First-principles data

r2SCAN predicts that NiZn6 [Cmcm, No. 63] has an E_f of -0.11 eV/atom.

r2SCAN gives Sc3Mg2Ru [Cmmm, No. 65] an E_f of -0.29 eV/atom.

r2SCAN+rVV10 predicts that WSb2Se5 [P1, No. 1] has an E_f of -0.36 eV/atom.

r2SCAN gives Ba4Zn2In [R-3m, No. 166] an E_f of -0.23 eV/atom.

r2SCAN gives W3Mn2Al [P-3m1] an E_f of 0.01 eV/atom.

optB88-vdW gives Sc3Au3ZnSn2 [Amm2] (remark: doubtful: it includes the strain energy of another functional's geometry) an E_f of -0.62 eV/atom.

r2SCAN+rVV10 predicts that MgCd2Sb6 [I4122, No. 98] has an E_f of -0.10 eV/atom.

r2SCAN+U predicts that KVF4 [Pna21, No. 33] has an E_f of -3.22 eV/atom.

r2SCAN predicts that WP2 [Cmc21] has an E_f of -0.41 eV/atom.

TPSS predicts that C54 titanium disilicide (remark: doubtful: it includes the strain energy of another functional's geometry) has an E_f of -0.62 eV/atom. Experimentally, it has a formation enthalpy of -170 kJ/mol (by high-temperature calorimetry).

LDA predicts that Zr3Zn [I4/mmm] has an E_f of -0.16 eV/atom.

r2SCAN predicts that Y5C [C2/m] has an E_f of -0.18 eV/atom.

r2SCAN+rVV10 predicts that Lu2GeI2 [R-3m, No. 166] has an E_f of -1.32 eV/atom.

SG4 gives MgGeBi2 [I-42d, No. 122] an E_f of 0.16 eV/atom.

r2SCAN gives Hg2Cu3 [C2/m, No. 12] an E_f of 0.18 eV/atom.

WC gives IrGeP [Pmn21, No. 31] an E_f of -0.54 eV/atom.